Fe2P-type CoNiP was studied in r2SCAN, where its Fermi-level density of states equals 0.28 per eV per atom.
K2AuAsS4 (P2_1/m, monoclinic) was studied in r2SCAN+rVV10, where its shear modulus μ equals 9.7 GPa, its elastic modulus (E) equals 25.3 GPa, its Poisson's ratio ν equals 0.30, its density equals 3.79 g/cm³, its bulk modulus (K) equals 20.4 GPa and its elastic anisotropy (universal index) equals 2.7.
Li on Al's site in LiAlGe (F-43m) was studied in DD-RSH-CAM, where its acceptor ionization energy (0/-) equals 0.02 eV, its (0/-) defect level below the bottom of the conduction band equals 0.34 eV, its (-/2-) defect level above the top of the valence band equals 0.08 eV and its (-/2-) defect level below the bottom of the conduction band equals 0.28 eV.
Ta2GaC (R3m) was studied in PET-MAD-S 1.6 (machine-learned potential), where its VRH shear modulus G equals 98.57 GPa, its Young's modulus (Voigt–Reuss–Hill average) equals 247.9 GPa, its C11 equals 280.7 GPa, its C12 equals 99.18 GPa, its C13 equals 117.9 GPa and its C33 equals 306.8 GPa.
Within r2SCAN, VCr4Al (P4/mmm) is found to have a magnetization M of 0.46 μ_B/atom.
zinc-blende mercury(II) selenide was studied in vdW-DF3-opt2, where its longitudinal wave velocity vl equals 2.85 km s⁻¹, its transverse sound velocity vt equals 1.24 km s⁻¹ and its Debye temperature θD equals 132 K. In experiments on it, the Debye temperature is 151 K.
Ca4AgAu2Bi (R-3m, rhombohedral) was studied in PBEsol, where its density of states within about 0.2 eV of the Fermi energy equals 0.516 states/eV per atom.
Within r2SCAN, TaRh4Al5 (P4/mmm, tetragonal) is found to have a shear modulus μ of 109 GPa and an elastic modulus (E) of 277 GPa.
Pd3AuSb6Te2 (R-3) was studied in r2SCAN, where its ΔHf equals -0.25 eV per atom.
Within r2SCAN, the (100) surface of La5Ru2 (C2/c) is found to have a workfunction of 2.56 eV.
Within r2SCAN, palmierite-type Ba3Nb2O8 is found to have a magnetization M of 0.00 μ_B/atom.
Na2MnS2 (Ibam) (on the lattice of Na2CoS2) was studied in LDA, where its density of states within about 0.2 eV of the Fermi energy equals 0.209 states/eV per atom, its spin polarisation in the vicinity of the Fermi level equals 13.50 % and its maximum site-projected spin moment equals 4.394 μ_B.
Within r2SCAN with HSE06 band edges, a nitrogen-on-oxygen substitution in scheelite-type calcium molybdenum oxide (remark: further charges may be stable) is found to have a number of unpaired electrons in the +3 charge state of 0.00, a number of unpaired electrons in the +1 charge state of 0.00, a number of unpaired electrons in the 0 charge state of 1 and a number of unpaired electrons in the -1 charge state of 0.00.
KNaPbF6 (P-31c, trigonal) was studied in r2SCAN, where its unsigned quadrupole coupling constant (QCC) of Na equals 1.11 MHz, its highest Na NQR frequency equals 0.554 MHz, its Vzz at the Pb nucleus equals 6.75 ×10²¹ V/m², its quadrupole asymmetry parameter for lead equals 0.00, its Vzz at the F nucleus equals 13.0 ×10²¹ V/m² and its quadrupole asymmetry parameter for fluorine equals 0.09.
Within vdW-DF-cx, Cu2ZnTiSe4 (I-42m, tetragonal) is found to have a lowest zone-centre optic mode frequency (negative when imaginary) of 40.08 cm⁻¹.
Within r2SCAN, HfTa2Mo3 (P4/mmm) is found to have a Hf 5d electron count per atom (filled states) of 3.0, a centre of gravity of the occupied Hf 5d states with respect to the Fermi energy of -1.68 eV, a Ta 5d electron count per atom (filled states) of 3.9, a centre of gravity of the occupied Ta 5d states with respect to the Fermi energy of -2.02 eV, a Mo 4d electron count per atom (filled states) of 5.3 and a centre of gravity of the occupied Mo 4d states with respect to the Fermi energy of -1.81 eV.
the Mg4Ta2O9(0001)/TeO3(0001) heterojunction, fit 2 was studied in r2SCAN+rVV10 with HSE06 band edges, where its valence band offset (Mg4Ta2O9 relative to TeO3) equals -0.564 eV and its conduction band offset (Mg4Ta2O9 relative to TeO3) equals 2.18 eV.
Within r2SCAN, scandium monophosphide (P6_3/mmc, hexagonal) is found to have an average Bader volume per Sc atom of 10.6 Å³ and an average Bader volume per P atom of 27.7 Å³.
K2PdBrCl3 (Amm2) was studied in r2SCAN+rVV10, where its cV(298 K) equals 0.448 J/(g K).
Within PBEsol+DMFT, MnPtFe6 (P-6m2, hexagonal) is found to have a largest screened d-shell local moment in the paramagnetic phase of 3.356 μ_B and a highest instantaneous on-site magnetic moment of the d electrons of 3.580 μ_B.
Within r2SCAN+rVV10, cubic C(111) covered by Ag5SbS4(110), fit 2 is found to have a shortest distance across the interface of 1.83 Å.
Within r2SCAN, melilite-type Sr2ZnGe2OS6 is found to have a stiffness matrix element C11 of 89.0 GPa, a stiffness matrix element C12 of 38.1 GPa, a stiffness matrix element C13 of 26.6 GPa, a stiffness matrix element C33 of 86.4 GPa, a stiffness matrix element C44 of 22.1 GPa and a stiffness matrix element C66 of 26.8 GPa.
Re2P (Pnma, orthorhombic) was studied in LDA, where its bulk modulus K equals 335 GPa. In the lab, it shows a bulk modulus of 304 GPa (powder).
ScTe(10-10) covered by PtTe(0001) was studied in r2SCAN+rVV10, where its ideal work of separation (W_sep) equals 0.49 J/m2, its shortest distance across the interface equals 2.90 Å and its contact potential across the interface equals 1.25 eV.
The (0 0 1) facet of La3BiO7 (Cmcm, orthorhombic) (terminated by a half layer of LaBi, with 2 O beneath, from the bulk band edges) was studied in r2SCAN, where its surface ionization potential equals 5.33 eV.
Within r2SCAN+rVV10, PdN2Se (Cmcm, orthorhombic) is found to have a Pd 4d electron count per atom (filled states) of 9.0, a centre of gravity of the occupied Pd 4d states with respect to the Fermi energy of -2.88 eV, a N 2p electron count per atom (filled states) of 3.0, a centre of gravity of the occupied N 2p states with respect to the Fermi energy of -6.67 eV, a Se 4p electron count per atom (filled states) of 4.3 and a centre of gravity of the occupied Se 4p states with respect to the Fermi energy of -3.38 eV.
Sc2YAl2N5 (R3m) was studied in HSE06, where its lowest zone-centre optic mode frequency (negative when imaginary) equals 115.1 cm⁻¹.
The (5 1 0) facet of CuTi2O5 (C2/c, monoclinic) (terminated by 2 O (out of Ti2O4), with O, Ti2O (out of Ti2O4) and Ti2O4 beneath, from the bulk band edges) was studied in r2SCAN, where its surface ionization potential equals 6.77 eV.
Within r2SCAN+rVV10, Rb2PaI4Br2 (C2/m) is found to have an average Bader volume per Rb atom of 31.6 Å³, an average Bader volume per Pa atom of 21.5 Å³, an average Bader volume per I atom of 52.2 Å³ and an average Bader volume per Br atom of 41.1 Å³.
FrAu (Fm-3m) was studied in r2SCAN, where its calculated Eg^dir equals 1.99 eV.
Hole transport in strontium metaphosphate (P2_1/c, monoclinic) was studied in HSE06+SOC (remark: The holes are so heavy that they may hop rather than move in bands, which the calculation assumes), where its thermopower S with 1e+18 carriers/cm³ at 600 K equals 802 uV/K, its thermopower S with 1e+19 carriers/cm³ at 600 K equals 604 uV/K, its thermopower S with 1e+20 carriers/cm³ at 600 K equals 405 uV/K and its thermopower S with 1e+21 carriers/cm³ at 600 K equals 207 uV/K.
Sr2PdCu3Ga4 (P-4m2, tetragonal) was studied in r2SCAN, where its bare conduction-electron plasma energy Ep equals 5.41 eV, its lowest principal unscreened plasma frequency equals 4.11 eV, its lowest plasmon energy equals 12.62 eV, its −ε1/ε2 at 633 nm equals 1.4, its solar absorptance of an opaque sample equals 27 % and its daylight transmittance of a 10 nm film equals 36 %.